Computed values

WIr3 (Pm-3m) by OFR2 → atomic volume 14.4 Å3/atom; vs measured: WIr3 (P63/mmc): volume 14.35 Å³/atom (diffraction)
AlNiP (P-6m2) by SevenNet-0 (machine-learned potential) → atomic volume 13.7 Å3/atom
RbLi(NO3)2 (P212121) by r²SCAN → atomic volume 14.2 Å3/atom
Sc2AuSi (Amm2) by r²SCAN → atomic volume 19.6 Å3/atom
Zr2TiO6 (P21/c) by r²SCAN → atomic volume 11.1 Å3/atom
NbSb4 (C2/c) by PET-OMat-S (machine-learned potential) → atomic volume 28.6 Å3/atom
Sn5S2SeTe2 (R-3m), +1.6% biaxial strain parallel to (0001) by optPBE-vdW → atomic volume 29.6 Å3/atom
TaSeBr (C2/m) by r2SCAN+rVV10 → atomic volume 23.4 Å3/atom
Ir2NiAu2 (R-3m) by optPBE-vdW → atomic volume 15.4 Å3/atom
Ba4Bi2S (I4/mmm) by r2SCAN+rVV10 → atomic volume 44.2 Å3/atom
YFeNi4 (Cmmm) by r²SCAN → atomic volume 13.6 Å3/atom
Ti2Pd (Cmcm) by r²SCAN → atomic volume 16.1 Å3/atom; vs measured: Ti2Pd (I4/mmm): volume 16.00 Å³/atom (diffraction)
KAgZrSe3 (Cmcm) by r2SCAN+rVV10 → atomic volume 25.0 Å3/atom
InGaAl2N4 (Pmm2) by MS1 → atomic volume 11.9 Å3/atom
VAsO3 (R-3) by r2SCAN+rVV10 → atomic volume 13.1 Å3/atom
Ca2MnI6 (R-3) by BEEF-vdW → atomic volume 42.3 Å3/atom